As measured, Pt3Te4 (rhombohedral, R-3m, 21 atoms per cell, hexagonal axes) is found to have a volume of the conventional unit cell of 487.4 Å³.

ZrCo2 (Fd-3m, 24 atoms per cell, polycrystal, X-ray diffraction at room temperature) was studied experimentally, and its volume of the conventional unit cell equals 337.2 Å³.

Ba2NdMoO6 (Fm-3m, Z = 4, diffraction) was studied experimentally, and its volume of the conventional unit cell equals 618 Å³.

MnAsRu (P-62m, 9 atoms per cell, diffraction) was studied experimentally, and its volume of the conventional unit cell equals 132.9 Å³.

As measured, TlCu6S4 (I4/mmm, Z = 2) is found to have a volume of the conventional unit cell of 374.6 Å³.

InSb2Se4Br (C2/m, 32 atoms per cell, 293 K, diffraction) was studied experimentally, and its volume of the conventional unit cell equals 875.2 Å³.

Sr2PdO3 (Immm, Z = 2, single crystal, 296 K, single-crystal X-ray diffraction) was studied experimentally, and its volume of the conventional unit cell equals 180.7 Å³.

Li3P (Na3As type, P63/mmc, 8 atoms per cell) was studied experimentally, and its volume of the conventional unit cell equals 119.3 Å³.

S (R-3, hexagonal axes, 18 atoms per cell) was studied experimentally, and its volume of the conventional unit cell equals 433.8 Å³.

As measured, Fe2(SeO3)3 (P63/m, 28 atoms per cell, single crystal, single-crystal X-ray diffraction) is found to have a volume of the conventional unit cell of 393.1 Å³.

Na9ScMo6O24 (R-3, hexagonal axes, Z = 6, 295 K, diffraction) was studied experimentally, and its volume of the conventional unit cell equals 3744 Å³.

As measured, Nd2W3O12 (C2/c, 68 atoms per cell, 293 K, diffraction) is found to have a volume of the conventional unit cell of 976.4 Å³.

As measured, Nb3Au (A15, Pm-3n, 8 atoms per cell) is found to have a volume of the conventional unit cell of 141 Å³.

As measured, EuCuP (P63/mmc, Z = 2, 300 K, powder XRD) is found to have a volume of the conventional unit cell of 120.5 Å³.

As measured, Pd (fcc, Fm-3m, 4 atoms per cell) is found to have a volume of the conventional unit cell of 58.9 Å³.

Rb2ThMo3O12 (C2/c, Z = 4, 293 K, diffraction) was studied experimentally, and its volume of the conventional unit cell equals 1182 Å³.